Calculated properties

cubic Mg3Te4Zn in P-43m by GW (G₀W₀@r2SCAN) → calculated direct gap E_g^dir 3.49 eV, renormalisation factor Z at the valence-band maximum 0.78, quasiparticle renormalization factor Z at the CBM 0.81, calculated band gap in the presence of spin-orbit coupling 3.23 eV, calculated minimum vertical band gap in the presence of SOC 3.23 eV
HfPb/a-ZrO2 by r2SCAN (remark: a learned potential made the glass) → Φ_m,vac (separated metal slab) 3.746 eV, rigid work of separation 1.843 J/m2
L10 FePt, (201) face by r2SCAN → WF 4.55 eV
cubic PbSr3Te4 in Pm-3m by Meep, on r2SCAN+rVV10 with the gap of HSE06 → wire-grid polarizer extinction ratio at 248 nm 36.0 dB, transmission of the wire grid at 248 nm 44 %
Sr8MgZn2 in C2/m by r2SCAN (remark: elastically unstable) → elastic stiffness C44 4.2 GPa, elastic stiffness C55 11.1 GPa, elastic stiffness C66 -2.7 GPa, elastic stiffness C15 -2.0 GPa, elastic stiffness C25 -0.5 GPa, elastic stiffness C35 2.0 GPa
orthorhombic GeTi in Cmcm by r2SCAN → elastic stiffness C44 45.5 GPa, elastic stiffness C55 140 GPa, elastic stiffness C66 52.8 GPa
tetragonal Ag2CdSe4Si in I-42m by PET-MAD-S 1.6 (machine-learned potential) → bulk modulus B_0 52 GPa
monoclinic FFeO in P2_1/c by r2SCAN+U → average Bader volume of Fe 7.8 Å^3, average Bader volume of O 13.1 Å^3, average Bader volume of F 12.6 Å^3
RuO2 in Pa-3, Ag substituting for Ru, 1 in 8 by HSE06 → substitution energy 4.31 eV
hexagonal CaGaPd in P-62m by r2SCAN → DOS at E_F 0.60 per eV per atom
tetragonal F2NaTl in P4/nmm by r2SCAN+rVV10 → E_f -2.37 eV atom⁻¹
trigonal Ba12Ca3O36Ru8Sr in P-3m1 by r2SCAN → net magnetization 0.00 Bohr magnetons per atom
hexagonal BaO3Zr in P6_3/mmc by MACE-MPA-0 (machine-learned potential) → atomic volume 16.0 Å³ per atom; vs observed: BaO3Zr (Pm-3m): volume = 14.73 Å³/atom (diffraction)
orthorhombic NSnV3 in Cmcm by r2SCAN → V_zz(Sn) 19.0 ×10²¹ V/m², η of the EFG at Sn 0.22, V_zz(N) -0.62 ×10²¹ V/m², η of the EFG at N 0.18, magnitude of e²qQ/h at the N site 0.304 MHz, highest N NQR frequency 0.242 MHz
monoclinic Ag2O12Te3Ti in C2/m by r2SCAN shifted to the HSE06 gap → calculated energy difference ΔE (absorption onset minus band gap) 0.69 eV, photon energy hν at the 10 per micron onset of direct absorption 4.12 eV, absorption coefficient at 589 nm from direct transitions 0.00 per μm, limiting efficiency of a 0.5-micrometre-thick solar cell based on the direct absorption spectrum 3.0 %
orthorhombic BeKO4P in Pna2_1 by r2SCAN → m_e* along b 0.56 mₑ, electron effective mass along a 0.56 mₑ, effective electron mass in the c direction 0.57 mₑ
hexagonal AlC2Ta3 in P6_3/mmc, isolated Se solute atom by r2SCAN (remark: it replaces Al) → solution energy referenced to the solute chemical potential at saturation 3.21 eV, relaxation volume ΔV_rel 0.6 Å³ per solute atom
orthorhombic Cu3O4Sr in Cmmm by r2SCAN → hull distance 27 meV per atom, crystal binding energy relative to isolated atoms 4.43 eV atom⁻¹, ρ_calc 5.35 g/cc
orthorhombic YGe(001) on a rhombohedral Sb2Te2Se(0001) substrate by r2SCAN+rVV10 → d_min (film–substrate) 2.71 Å, dipole-induced potential shift at the interface -0.951 eV
orthorhombic Cl6KRb2Ti in Immm by HSE06 → calculated energy gap 2.62 eV
triclinic BiS4Tl2Y in P-1 by HSE06 → calculated energy gap 0.00 eV
monoclinic CuPd2Pt8 in C2/m by r2SCAN → V_zz(Pd) 1.40 ×10²¹ V/m², magnitude of e²qQ/h at the Pd site 22.3 MHz, highest Pd NQR frequency 6.10 MHz, V_zz(Cu) 1.43 ×10²¹ V/m², η of the EFG at Cu 0.88
trigonal B2F2O3Sn in P31m, p-type carriers by HSE06 with spin–orbit coupling → Seebeck coefficient S at T = 300 K and doping concentration 1e+18 cm⁻³ 633 uV/K, Seebeck coefficient S at T = 300 K and doping concentration 1e+19 cm⁻³ 436 uV/K, Seebeck coefficient S at T = 300 K and doping concentration 1e+20 cm⁻³ 246 uV/K, Seebeck coefficient S at T = 300 K and doping concentration 1e+21 cm⁻³ 102 uV/K
hexagonal CaN3Nb2 in P6_3/mcm by r2SCAN → E_f -1.36 eV atom⁻¹